First-principles data

Formula  Symmetry  Case  Theory  Remark  Result  experimental value
HfHgBi intermetallic  P4/nmm  -  DFT-r2SCAN  -  E$_f$ -0.1 eV per atom  -
beryllium zinc sulfide (BeZnS$_2$)  R3m  -  DFT-PBEsol  -  mean atomic volume 17 Å3/atom  -
thortveitite-type Ca$_2$As$_2$O$_7$  -  -  DFT-r2SCAN  -  ρ 3.59 g/cc; energy above the convex hull of competing phases 9 meV/atom; atomization energy per atom 4.98 eV per atom  -
rubidium manganese oxide (RbMn$_3$O$_6$)  C2/m  -  DFT-r2SCAN  -  calculated smallest direct gap 1.00 eV  -
O4 P1 Zr1  I4$_1$/amd  -  DFT-r2SCAN  -  largest atom-resolved magnetic moment 0.50 μB; spontaneous magnetization 0.00 T; energy advantage of parallel spin alignment over the best alternative arrangement -1 meV per magnetic atom  -
cubic ZrN  -  -  DFT-PBEsol  -  resistivity ρ at 300 K 11 μΩ cm  resistivity = 13.6 μΩ cm (NaCl type, 298 K)
barium nickel arsenide (BaNiAs$_2$)  Pmma  -  DFT-r2SCAN  -  mean atomic volume 26 Å3/atom  -
wurtzite ZnO  -  +2.25% axial strain along [0001] at fixed cross-section  MACE-MPA-0 (machine-learned potential)  -  energy difference ΔE with respect to the unstrained lattice 3.896 meV/atom; uniaxial stress (tension positive) 4.426 GPa  -
uranium bismuth antimonide (U$_2$BiSb)  R$\bar{3}$m  -  r²SCAN+rVV10  -  energy release (−ΔE) for reaction with water ice 3.18 eV per molecule  -
kotulskite (PdTe)  P6$_3$/mmc  -  DFT-PBEsol  -  ρ 9.235 g/cc; nearest-neighbor distance averaged over all atoms 2.782 angstrom; lattice constant a 4.158 angstrom; lattice parameter c 5.621 angstrom; average of the 6 shortest interatomic distances from the Pd site 2.782 angstrom  density = 9.18 g/cm³ (kotulskite, nickeline type), a = 4.152, c = 5.672 Å (NiAs type, 298 K)
CaPd$_2$Zn intermetallic  I4/mmm  -  DFT-r2SCAN  -  ρ 7.70 g/cc; atomization energy per atom 3.49 eV per atom; N(E$_F$) 0.238 per eV per atom  -
Al  Fm$\bar{3}$m  -  DFT (LDA)  -  mean atomic volume 16 Å3/atom  volume = 16.60 Å³/atom (diffraction)
HfCoZnAl$_4$ intermetallic  P4/mmm  -  DFT-r2SCAN  -  mean atomic volume 16 Å3/atom  -
Mn5Ge3O12  R3  -  r²SCAN+rVV10  -  mean atomic volume 10 Å3/atom  -
niobium silicide (Nb$_5$Si$_3$)  I4/mcm  -  DFT (LDA)  -  total magnetic moment per atom 0.0 μ_B/atom  -
BAl2As3  I-4m2  -  DFT-PBEsol  without LO-TO splitting  top zone-centre optical mode 581 1/cm  -